Calculated properties

Experimentally, Fe3Se4 (C2/m) has a saturation moment per atom of 0.1286 μB (powder, experimental value quoted from Lambert-Andron 1969). r2SCAN+rVV10 gives monoclinic triiron tetraselenide a net magnetization of 0.00 Bohr magnetons per atom.

r2SCAN+rVV10 predicts that Y₆SnTe₂Se₃ (space group C2/m) has an unscreened Drude plasma energy of 3.66 eV, a lowest principal unscreened plasma frequency of 3.23 eV, a lowest plasmon energy of 15.70 eV, a solar absorptance αs (opaque) of 54 %, a visible light transmission (VLT) through a 10 nm film of 50 % and a hyperbolic spectral bandwidth Δ(ħω) of 0.00 eV.

r2SCAN+U gives Y₂NiMnO₆ (yttrium nickel manganite) (space group P2₁/c) a formation energy relative to the convex hull of 0.0 meV/atom and a D_calc of 5.93 g/cc.

r2SCAN gives Ba3Ag2Ga2 (space group C2/m) a density of electronic states at εF of 0.84 per eV per atom.

r2SCAN gives PdNiGe (space group P4/nmm) (+0.75% biaxial strain in the (110) plane) an εzz (z normal to the (110) plane) of -0.632 %.

SOGGA gives ordered Al₂Se₁.₅S₁.₅ (space group P1) (remark: doubtful) an effective mass of electrons of 0.46 mₑ.

r2SCAN gives KOCN (potassium isocyanate) (space group R3m) a hole eff. mass (ab plane) of 5.8 mₑ and a hole eff. mass (c direction) of 3.2 mₑ.

r2SCAN predicts that TiWC₂(101̄0) (space group P6₃/mmc) has a vacuum work function of 4.16 eV.

PBEsol+DMFT gives Co5Ge (space group P2/m) a largest screened d-shell local moment in the paramagnetic phase of 0.680 μB, a maximum short-time (τ = 0) d-shell moment of 1.573 μB and a quasi-particle mass in units of the bare band mass of 2.146.

r2SCAN gives Cr₃Ta₇O₁₉ (space group Pm) a D_calc of 8.28 g/cc, an energy above the convex hull of competing phases of 114 meV/atom and an atomisation energy per atom of 6.85 eV atom⁻¹.

r2SCAN predicts that RbCa2NpO6 (space group R3) has a ⟨V_Bader⟩(Rb) of 24.0 Å3, a ⟨V_Bader⟩(Ca) of 12.5 Å3, a ⟨V_Bader⟩(Np) of 13.7 Å3 and a ⟨V_Bader⟩(O) of 16.8 Å3.

r2SCAN+SOC gives CuMg2InSe4 (space group Cm) (remark: The undoped crystal's own electrons and holes change the coefficient by 10 μV/K or more up to 10¹⁸ per cm³ at 300 K, up to 10¹⁹ at 600 K and up to 10²⁰ at 900 K, and the second set's often at heavier doping and lower temperature too. Those values, of which some even have their sign reversed, hang on the gap, and on giving electrons and holes the same relaxation time. r2SCAN usually makes a gap too narrow. HSE06 gives these bands a gap of 1.02 eV) an intrinsic electrical conductivity in the most conductive direction divided by the relaxation time at room temperature of 0.022 ×10¹⁸ per Ω m s, an intrinsic electrical conductivity in the most conductive direction divided by the relaxation time at 600 K of 0.63 ×10¹⁸ per Ω m s, an intrinsic electrical conductivity in the most conductive direction divided by the relaxation time at 900 K of 2.2 ×10¹⁸ per Ω m s, an electrical conductivity divided by relaxation time (undoped, second-best conducting axis, 300 K) of 0.017 ×10¹⁸ per Ω m s, an electrical conductivity divided by relaxation time (undoped, second-best conducting axis, 600 K) of 0.51 ×10¹⁸ per Ω m s and an electrical conductivity divided by relaxation time (undoped, second-best conducting axis, 900 K) of 1.8 ×10¹⁸ per Ω m s.

PBEsol predicts that LiCuInAlSe4 (space group I-4) has an atomic volume of 23.3 A^3/atom.

r2SCAN predicts that FeSi (iron monosilicide) (space group C2/m) has an EFG tensor eigenvalue Vzz for Fe of 2.50 ×10²¹ V/m², an asymmetry parameter of the electric field gradient at Fe of 0.95, an EFG tensor eigenvalue Vzz for Si of -2.45 ×10²¹ V/m² and an asymmetry parameter of the electric field gradient at Si of 0.04.

r2SCAN gives calcium-ferrite-type CaCo₂O₄ a ΔHf of -1.91 eV atom⁻¹.

r2SCAN+rVV10 predicts that amorphous Sb₂₈Se₂₅Ge₂₄Te₂₃ (remark: a learned potential made the glass) has a material density of 5.42 g/cc.

PBEsol gives Na₄CuAgCl₆ (space group Cmmm) a ΔHf of -1.32 eV atom⁻¹.

HSE06 gives Pb3Zn5S8 (space group P3m1) (on the lattice of Pb3Cd5S8) a computed energy band gap of 1.10 eV.

r2SCAN gives Zr₂W₄Al₃C₃ (space group C2/c) a closest W–C contact distance of 2.06 Å, a closest Zr–C contact distance of 2.36 Å and a distance between nearest aluminum atoms of 2.69 Å.

r2SCAN+rVV10 predicts that Sr₃MgO (space group Pm3̄m) has an atomic volume of 29.5 A^3/atom.

r2SCAN+rVV10 predicts that the tetragonal AlInAs₂ (112) [zincblende (110)]/cubic antiperovskite Ca₃PN (110) interface has a W_sep of 0.75 J m⁻² and a shortest distance across the interface of 2.68 Å.

r2SCAN predicts that CuAuBe₄ (space group F4̄3m) has an atomic volume of 9.8 A^3/atom.

r2SCAN+rVV10 predicts that TlScI4 (space group C2/m) has a conduction-band mass along the layers of 0.87 mₑ, an electron DOS effective mass of 2.9 mₑ, a Nc at room temperature of 1.2e+20 cm^-3, an energy separation to the next conduction band of 0.74 eV, a hole effective mass of 0.60 mₑ and a mh* (∥ layers) of 0.47 mₑ.

r2SCAN gives Mn5Rh (space group P4/mmm) a second-order elastic constant C13 of 84.16 GPa, a second-order elastic constant C33 of 101.4 GPa, a second-order elastic constant C44 of 85.44 GPa, a maximum site-projected spin moment of 4.005 μB, a VRH Poisson's ratio of 0.288 and an isotropic aggregate VP of 4.799 km s⁻¹.

strained cells' stresses (r2SCAN+rVV10) predicts that chalcopyrite CdSiSb₂ has a longitudinal elastic stiffness given to AMSET of 88 GPa.

HSE06+SOC gives electron carriers in ScTiTaO₆ (space group P4₂nm) a thermopower S with 1e+18 carriers/cm³ at 900 K of -789 μV/K, a thermopower S with 1e+19 carriers/cm³ at 900 K of -591 μV/K, a thermopower S with 1e+20 carriers/cm³ at 900 K of -392 μV/K and a thermopower S with 1e+21 carriers/cm³ at 900 K of -196 μV/K.

r2SCAN+rVV10 with HSE06 band edges gives fcc Au (111) deposited on tetragonal Sr₄As₂O (101), lattice match 2 (remark: this method failed a lab check: a barrier's change between two metals on one substrate) an electron injection barrier of 1.13 eV and a hole injection barrier of 0.614 eV.

r2SCAN gives amorphous Ni74B20Si6 (remark: a learned potential made the glass) a material density of 8.12 g/cc.

r2SCAN predicts that SrPtGeO₅ (space group C2/c) has an EFG tensor eigenvalue Vzz for Sr of 13.1 ×10²¹ V/m², an asymmetry parameter of the electric field gradient at Sr of 0.29, a size of the Sr NMR quadrupolar coupling CQ of 96.7 MHz, a highest zero-field quadrupole resonance frequency of the Sr nuclei of 16.0 MHz, an EFG tensor eigenvalue Vzz for Ge of 2.43 ×10²¹ V/m² and an asymmetry parameter of the electric field gradient at Ge of 0.15.

r2SCAN gives Ag₃TaO₄ (space group P4₁22) a D_calc of 8.39 g/cc, an energy above the convex hull of competing phases of 50 meV/atom and an atomisation energy per atom of 4.89 eV atom⁻¹.

HSE06+SOC gives electrons in Ba4Zr3O10 (space group I4/mmm) a thermopower S with 1e+18 carriers/cm³ at 600 K of -552 μV/K, a thermopower S with 1e+19 carriers/cm³ at 600 K of -354 μV/K, a thermopower S with 1e+20 carriers/cm³ at 600 K of -166 μV/K and a thermopower S with 1e+21 carriers/cm³ at 600 K of -75 μV/K.

r2SCAN+SOC gives WO₃ (tungstic oxide) (space group Pnma) (remark: The undoped crystal's own electrons and holes change the coefficient by 10 μV/K or more up to 10¹⁹ per cm³ at 900 K, and the second set's often at heavier doping and lower temperature too. Those values hang on the gap, and on giving electrons and holes the same relaxation time. r2SCAN usually makes a gap too narrow. HSE06 gives these bands a gap of 1.95 eV) a 900 K intrinsic carrier concentration of 3e+17 cm^-3.